Computed values

Within HSE06, C4H8CuN2O6 in P21/c, No. 14 is found to have a calculated energy band gap of 4.32 eV.
Ba3Y4O9 in R-3 was studied in LDA, where its calculated energy band gap equals 3.45 eV. Experimentally, Ba3Y4O9 (R3) has a band gap of 5.59 eV (powder, diffuse reflectance).
Within PBEsol, Cd2HgZnTe4 in P-4m2, No. 115 is found to have a calculated energy band gap of 0.29 eV.
YSc2RhPd2Sn3 in Amm2 was studied in HSE06, where its calculated energy band gap equals 0.00 eV.
KGa(SO4)2 in C2/m, No. 12 was studied in HSE06, where its calculated energy band gap equals 6.78 eV.
BaMnSn2F8 in P-1, No. 2 was studied in HSE06, where its calculated energy band gap equals 4.52 eV.
CsDy(SeO4)2 in P-3 was studied in HSE06 (remark: 4f levels left out), where its calculated energy band gap equals 6.24 eV.
Within HSE06, Li4NiOsO6 in C2, No. 5 is found to have a calculated energy band gap of 0.64 eV.